What is the electron affinity of nitrogen (N)? It is zero or negative, since the atom doesn't bind an extra electron. Potassium (K)'s electron affinity is 0.50 eV. What is the electron affinity of titanium (Ti)? It is 0.076 eV. Cobalt (Co)'s electron affinity is 0.66 eV.